Simulation summary

Compound, Symmetry, System, experiment, Functional, Remark, Result
La₆As₂P₃Se, "P-1, no. 2", "neutral vacant phosphorus site (site 1 of 2), 36-atom cell, from the pure elements", -, GGA-PBEsol, -, formation energy 3.72 eV
Ba₂YAlSe₅, "P-1, no. 2", "vacant yttrium site, in the growth that favours it most", -, r2SCAN+rVV10 with HSE06 band edges, -, defect formation energy of the +3 charge state for EF at the valence band edge 1.38 eV; defect formation energy of the +1 charge state for EF at the valence band edge 1.27 eV; defect formation energy of the 0 charge state for EF at the valence band edge 2.37 eV; defect formation energy of the -1 charge state for EF at the valence band edge 3.17 eV; defect formation energy of the -2 charge state for EF at the valence band edge 4.20 eV; defect formation energy of the -3 charge state for EF at the valence band edge 5.78 eV
Nb₃W₂Al, "P4/mmm, no. 123", -, -, r²SCAN, -, mass per unit volume 11.06 g/cm³; mean nearest-neighbour distance 2.781 Å; unit cell dimension a 3.300 Å; c 9.278 Å; average distance from the Nb site to its 14 nearest neighbors 2.985 Å
HfRh8, I4/mmm, -, -, r²SCAN, -, CIELAB lightness L* 87; a* value 1; CIELAB b* 6; C* 6
Sr₂Zn₄Sn₃Ge, "P-4m2, no. 115", -, -, r²SCAN, -, worst-axis ρ0λ 109 ×10⁻¹⁶ Ω m²
CuZnRhO4, Imma, -, -, r²SCAN, -, Cu phonon band center 241 cm-1; Zn phonon band center 179 cm-1; Rh phonon band center 265 cm-1; O phonon band center 458 cm-1
CoMnGaO₄, "P4₁22, no. 91", -, -, r2SCAN+U, -, valence band edge splitting ΔEv between spin channels 1.49 eV; energy of the other spin channel's band edge above the conduction band minimum 1.64 eV
HfZrInC, "R3m, no. 160", -, -, r²SCAN, -, interband part of Im ε(ω) at a photon energy of 3 eV 14; interband part of Im ε(ω) at a photon energy of 5 eV 8.9
Hf₄Ni₂SbAs, "Pm, no. 6", -, -, r²SCAN, -, ratio of absorption cross-section to particle volume for a small sphere suspended in water at wavelengths of 400 to 700 nm 14 μm²/μm³; ratio of absorption cross-section to particle volume for a small sphere suspended in water at wavelengths of 700 to 1350 nm 7.1 μm²/μm³
alpha-Na3PO4, P-421c, -, formation enthalpy = -1917.4 kJ/mol (298 K), r²SCAN, -, enthalpy of formation -2.37 eV per atom
C₈H₅FO₄, "P2₁/m, no. 11", -, "volume = 10.71 Å³/atom (297 K, diffraction)", r2SCAN+rVV10, -, mean atomic volume 9.8 Å³ per atom
Hf₃GeO₈, "I-42m, no. 121", interstitial germanium, -, r2SCAN with HSE06 band edges, further charges may be stable, (4+/2+) charge transition level above the VBM 3.24 eV; (4+/2+) charge transition level below the CBM 3.14 eV; (2+/0) charge transition level above the VBM 3.65 eV; (2+/0) charge transition level below the CBM 2.73 eV; (0/2-) charge transition level above the VBM 4.36 eV; (0/2-) charge transition level below the CBM 2.02 eV
Cs2PO3F, Pnma, -, -, r²SCAN, -, rms atomic displacement of cesium per Cartesian direction at 298 K 0.150 Å; rms atomic displacement of phosphorus per Cartesian direction at 298 K 0.124 Å; rms atomic displacement of oxygen per Cartesian direction at 298 K 0.175 Å; rms atomic displacement of fluorine per Cartesian direction at 298 K 0.207 Å
USn₂S₄, "Pbam, no. 55", -, -, r2SCAN+rVV10 shifted to the HSE06 gap, -, computed absorption onset relative to the band gap 0.04 eV; direct absorption onset at α = 10 μm⁻¹ 2.43 eV; α_direct at λ = 589 nm 3.7 per μm; ideal PCE at 0.5 μm absorber thickness (direct transitions only) 27.5 %
PrYbSe3, Cmcm, -, -, HSE, 4f levels left out, "computed smallest direct band-gap energy Eg,dir 1.20 eV"
LuScCu₂O₂Se₂, "P4mm, no. 99", -, -, r²SCAN, -, unit cell dimension a 3.749 Å; c 8.735 Å; mass per unit volume 7.263 g/cm³; mean nearest-neighbour distance 2.311 Å; shortest center-to-vertex distance in the O coordination polyhedron 2.104 Å; longest O bond length in the first coordination shell 2.198 Å
Sr₄Mg₂SbAs₃, "Cm, no. 8", -, -, DFT-LDA, doubtful: it includes the strain energy of another functional's geometry, enthalpy of formation -1.06 eV per atom
kesterite Cu₂ZnSnS₄, -, -, -, r²SCAN, -, temperature derivative of the conduction band minimum energy at 300 K without thermal expansion -0.16 meV/K; zero-point renormalization of the conduction band minimum at fixed lattice parameters -32 meV; conduction band edge shift at 300 K (fixed lattice) -64 meV
Sc₅ZrAs₆, "C2/m, no. 12", -, -, r²SCAN, -, stiffness coefficient c11 181 GPa; stiffness coefficient c12 49.4 GPa; stiffness coefficient c13 62.6 GPa; stiffness coefficient c22 181 GPa; stiffness coefficient c23 62.9 GPa; stiffness coefficient c33 167 GPa
NbV₂MoTe₈, "Pmm2, no. 25", -, -, r2SCAN+rVV10, -, volume magnetization μ0M 0.046 T; P(EF) 42 %
AuLi, "P2₁3, no. 198", on the lattice of AuZn, -, r²SCAN, -, electronic DOS in a window of about ±0.2 eV centered on the Fermi energy 0.221 states/eV per atom
Mn₃Ir, "Pm-3m, no. 221", -, Mn3Ir (phase not stated): ordered moment = 2.6 μB (for Mn), r²SCAN, -, electronic DOS in a window of about ±0.2 eV centered on the Fermi energy 0.947 states/eV per atom; spin polarization near EF -26.89 %; largest atomic spin magnetic moment 4.054 μ_B
CuInₓB₁₋ₓS₂ (x = 0.125), "I-42d, no. 122", random mixed crystal, -, HSE, -, computed band gap in the presence of spin-orbit coupling 2.76 eV
CeOs4P12, Im-3, -, -, BEEF-vdW, -, net magnetic moment μ 0.00 μ_B/atom
BaO₂, "C2/m, no. 12", on the lattice of SrO2, -, HSE, -, computed band gap 3.59 eV
LaGd₂Mg₃Ir₃, "Amm2, no. 38", -, -, r²SCAN, -, Fermi-level DOS including spin-orbit effects 0.49 per eV per atom
Co₄ZnGa₃, "R-3m, no. 166", -, -, r²SCAN, -, net magnetic moment μ 0.00 μ_B/atom
AgCoInF₆, "P-31c, no. 163", -, -, r2SCAN+U, -, Curie–Weiss temperature -0.77 K
KIn₃Cl₆, "P2₁/c, no. 14", -, -, r2SCAN+rVV10, -, "computed smallest direct band-gap energy Eg,dir 3.06 eV"
C₁₂H₆N₂O₂S₂, "P2₁/c, no. 14", -, -, r2SCAN+rVV10, -, bulk modulus K 17 GPa
Nd₃Zn₁₁, "Immm, no. 71", -, -, r²SCAN, -, mean Bader effective charge QB of Nd 1.41 e; mean Bader effective charge QB of Zn -0.38 e
C22H34Co2N2O20, P-1, -, -, r2SCAN+rVV10, -, stiffness coefficient c45 0.5 GPa; stiffness coefficient c46 1.3 GPa; stiffness coefficient c56 1.1 GPa